crystal & space group & system & method & remark & result & measured \\
\hline
KFeCl4 & P21/m & - & r²SCAN+U+rVV10 & - & crystallographic density D$_x$ 2.35 g cm⁻³; energy above the lowest-energy combination of other phases 13 meV atom⁻¹ & - \\
AlB$_2$ & P6/mmm, no. 191 & - & r2SCAN & - & bulk resistivity at room temperature 4.0 micro-ohm cm & - \\
O3-type CoNaO$_2$ & - & ISPIN = 1 & r2SCAN & - & crystallographic density D$_x$ 5.10 g cm⁻³; atomization energy per atom 4.46 eV per atom & - \\
GaTeCl & Pnnm, no. 58 & two-dimensional (2D) nanosheet, 2 layers thick & PET-OMat-S+D3(BJ) (machine-learned potential) & - & cleavage energy 0.26 J/m2 & - \\
Ra$_2$LiIO$_6$ & Fm-3m, no. 225 & - & r2SCAN & - & mean atomic volume 14.7 Å³ per atom & - \\
Pt$_4$NdK$_4$ & I4/m, no. 87 & - & r2SCAN & - & crystallographic density D$_x$ 5.85 g cm⁻³; energy above the lowest-energy combination of other phases 296 meV atom⁻¹; density of states at the Fermi level 0.55 per eV per atom & - \\
MoTiLaCaO$_6$ & Pc, no. 7 & - & r2SCAN & - & theoretical band gap E$_g$ 1.00 eV & - \\
Ge$_7$Si$_3$ & R3m, no. 160 & - & PBE+rVV10L & doubtful: it includes the strain energy of another functional's geometry & ΔH$_f$ 0.03 eV per atom & - \\
bcc Cr & - & under 4 GPa pressure & r2SCAN & - & DOS within ~0.2 eV of E$_F$ 0.609 states/eV per atom; ⟨v$_F$⟩ 5.755 10⁵ m/s & - \\
IrHf$_2$Ge & P2$_1$/m, no. 11 & - & PBE & - & mean atomic volume 19.2 Å³ per atom & - \\
NiAs-type VP & - & - & PBE & - & ΔH$_f$ -0.83 eV per atom & formation enthalpy = -255.2 kJ/mol (298 K, relative to red phosphorus) \\
EuKSiS$_4$ & P2$_1$, no. 4 & - & PBE & - & mean atomic volume 26.6 Å³ per atom & volume = 24.64 Å³/atom (170 K, diffraction) \\
LaPO$_4$ & I4$_1$/amd, no. 141 & temperature: 300 & r2SCAN & - & largest principal value of the r2SCAN BTE lattice thermal conductivity tensor at 300 K 13.82 W/m-K; κ$_{lat}$ along the lowest-conductivity axis (T = 300 K, r²SCAN) 9.34 W/m-K; ratio of the largest to the smallest principal lattice thermal conductivity at 300 K calculated with r2SCAN 1.5; Tr(κ$_L$)/3 of the isotopically pure material at 300 K (BTE, r2SCAN functional) 10.86 W/m-K; r2SCAN average phonon linewidth-to-frequency ratio at 300 K 1.1 %; off-diagonal fraction κ$_{OD}$/κ$_L$ at 300 K (BTE, r2SCAN) 2 % & - \\
AlSb & F-43m & at 4 GPa & PBEsol & - & Poisson's ratio from the Hill-averaged bulk and shear moduli 0.322; longitudinal wave velocity of the polycrystalline aggregate 4.924 km/s; aggregate shear-wave velocity V$_S$ 2.522 km/s; elastic-constant Debye temperature T$_D$ 278.6 K & AlSb (F-43m) at ambient pressure: Poisson's ratio = 0.268 (isotropic average of measured elastic constants), longitudinal speed of sound = 4.91 km/s, transverse speed of sound = 2.84 km/s, Debye temperature = 292 K \\
Li5MnN4 & P-4m2 & - & r2SCAN & - & ΔH$_f$ -0.56 eV per atom & - \\
NiK$_2$As$_2$ & Cmcm, no. 63 & - & the learned potential PET-OMATPES, at its own relaxed structure and not DFT's & - & volume after relaxation with a machine learning potential 26.44 Å³ per atom; MLFF-predicted E$_{form}$ after MLFF relaxation -0.570 eV per atom; ΔE$_{MLIP}$ vs. competing phases (all phases MLIP-relaxed) -30 meV atom⁻¹ & volume = 26.32 Å³/atom (diffraction) \\
YCaH$_4$ & P4/mmm, no. 123 & - & r2SCAN & - & r2SCAN resistivity of a square wire of width 8 nm at 300 K 39.3 micro-ohm cm & - \\
CuLuO$_2$ & R-3m, no. 166 & under 1.5 GPa pressure & HSEsol & - & theoretical E$_g$^dir 4.066 eV & - \\
In & I4/mmm & at 1 GPa & PBEsol & - & crystallographic density D$_x$ 7.607 g cm⁻³; volume strain ε$_V$ -1.969 % & In (A6, I4/mmm) at ambient pressure: density = 7.31 g/cm³ (298 K) \\
Al$_2$InSbAs$_2$ & I-4m2, no. 119 & - & PET-OMAD-S (machine-learned potential) & - & mean atomic volume 26.6 Å³ per atom & - \\
In$_3$La & Pm-3m, no. 221 & - & PBE & without LO-TO splitting & top zone-centre optical mode 139 cm⁻¹ & - \\
BiSbS$_3$ & C2/m, no. 12 & two-dimensional (2D) nanosheet, 2 layers thick & PBE+D3(BJ) & - & cleavage energy 0.35 J/m2 & - \\
rhombohedral GeSe & R3m & sheet, 2 layers & rev-vdW-DF2 & - & cleavage energy 0.72 J/m2 & - \\
wurtz-stannite SnCdLi$_2$S$_4$ & - & - & r²SCAN+rVV10 & - & crystallographic density D$_x$ 3.45 g cm⁻³; energy above the lowest-energy combination of other phases -11 meV atom⁻¹; atomization energy per atom 3.55 eV per atom & - \\